crystal  symmetry  case  functional  remark  result  observed
triclinic SnHgKF6  P-1  -  r2SCAN  -  density 5.23 g cm⁻³; energy above the convex hull of competing phases 19 meV/atom; cohesive energy per atom 3.63 eV atom⁻¹  -
monoclinic CsHSO4  P2_1  -  an optimally tuned hybrid with spin-orbit coupling  -  calculated bandgap energy 10.2 eV  -
zinc-blende ZnS  -  +1% uniaxial strain along [111]  Stillinger-Weber (force field)  -  average volume per atom 20 Å³ per atom  unstrained ZnS (F-43m): volume 19.09 Å³/atom (diffraction)
orthorhombic Na2SiO3  Cmc2_1  -  r2SCAN  without LO-TO splitting  top zone-centre optical mode 1021 cm-1  -
tetragonal AgPdH  P4/mmm  -  r2SCAN  -  magnetic moment per atom 0.0 μB per atom  -
cubic Pb3Ca  Pm-3m  on the lattice of LaPb3  PET-OMAD-S (machine-learned potential)  -  lowest optical phonon frequency at Γ (imaginary shown as negative) 35.46 cm-1  -
TlF-I  P4/nmm  2D sheet, 4 layers  rev-vdW-DF2  -  cleavage energy 0.2 J/m²  -
Y2WOs3  P63/mmc  -  PBE  -  enthalpy of formation -0.3 eV atom⁻¹  -